ZrNi2 (Fd-3m, 24 atoms per cell, diffraction) was studied experimentally, and its volume of the conventional unit cell equals 330.7 Å³.

As measured, Y3Al5O12 (Ia-3d, Z = 8) is found to have a volume of the conventional unit cell of 1735 Å³.